First-principles data

With r2SCAN+rVV10, we obtain for NiSc3I3 [P21/m] a density of states at the Fermi level of 0.35 per eV per atom.
With HSE, we obtain for Ru10SiGe [C2/m] a N(E) within ~0.4 eV of E_F of 0.742 states/eV per atom and a highest zone-center phonon frequency of the computed cell of 267.7 cm^-1.
Calculations on ordered TiPtGe0.5Si0.5 [R3m] (-1.5% strain applied along the [0001] axis) with SevenNet-0 (machine-learned potential) yield a volume per atom of 17.5 A^3/atom.
With r²SCAN, we obtain for Na2Sn(BO3)2 [R-3] an O quadrupolar coupling constant C_Q (absolute value) of 5.01 MHz and a maximum oxygen nuclear quadrupole resonance (NQR) frequency of 1.33 MHz.
Calculations on a (112)-oriented Sr2MgGa7 surface [P-4m2] (2 Ga termination above Sr2MgGa3) with r²SCAN yield a mean in-plane tensile surface stress of 1.4 N/m.
Calculations on Li2BiSbS2Cl4 [Amm2] with DD-r2SCANH yield a calculated bandgap energy of 3.24 eV.
With r²SCAN, we obtain for SrSn(PO4)2 [P-3] an energy above the convex hull of 27 meV atom⁻¹, a cohesive energy E_c of 5.43 eV atom⁻¹, a theoretical density of 4.29 g cm⁻³ and a ΔH_f (incl. SOC) of -2.550 eV atom⁻¹. Experimentally, SrSn(PO4)2 (C2/c) has a density of 4.146 g/cm³ (single crystal, 298 K, X-ray density, single-crystal X-ray diffraction).
With r2SCAN+U, we obtain for Tl2VF6 [Immm] a saturation magnetization of 0.075 T.
With r²SCAN, we obtain for BaCa2Si3O9 [P-1] a volume per atom of 13.3 A^3/atom. When it is measured, the volume is 13.20 Å³/atom (diffraction).
Calculations on hole carriers in La6BO6N3 [Cmcm] with HSE06 + spin-orbit coupling yield a maximum PF/τ at 300 K of 9.0 ×10¹⁰ W/(m K² s), a maximum PF/τ at 600 K of 12 ×10¹⁰ W/(m K² s) and a maximum PF/τ at 900 K of 14 ×10¹⁰ W/(m K² s).
With r2SCAN0, we obtain for NaAsS2 [P21/c] (geometry optimized with r2SCAN) a calculated bandgap energy of 2.81 eV. Measurements on it find a band gap of 2.23 eV.
Calculations on RuPtZnAl [F-43m] with MACE-MPA-0 (machine-learned potential) yield a lowest optical-branch frequency at the BZ center (negative for an imaginary mode) of 160.8 cm^-1.
Calculations on Hf6CuBi2 [P-62m] with r²SCAN yield an interband part of Im ε(ω) at a photon energy of 0.5 eV of 27, an interband part of Im ε(ω) at a photon energy of 0.75 eV of 25, an interband part of Im ε(ω) at a photon energy of 1 eV of 30, an interband part of Im ε(ω) at a photon energy of 1.25 eV of 25, an interband part of Im ε(ω) at a photon energy of 1.5 eV of 22 and an interband part of Im ε(ω) at a photon energy of 2 eV of 18.
Calculations on a (11-20)-oriented rhombohedral double perovskite Sr2CrOsO6 surface with r2SCAN+U yield a surface energy σ of 1.59 J/m^2.
With r2SCAN+rVV10, we obtain for the Ru(0001)/InGaZnO4(11-20) interface a closest atomic contact across the interface of 2.11 Å and an interface dipole (ID) of 0.856 eV.
Calculations on CsNdO2 [P63/mmc] with r²SCAN yield a nearest-neighbour bond length d(Nd–O) of 2.43 Å and a nearest-neighbour bond length d(Cs–O) of 3.11 Å.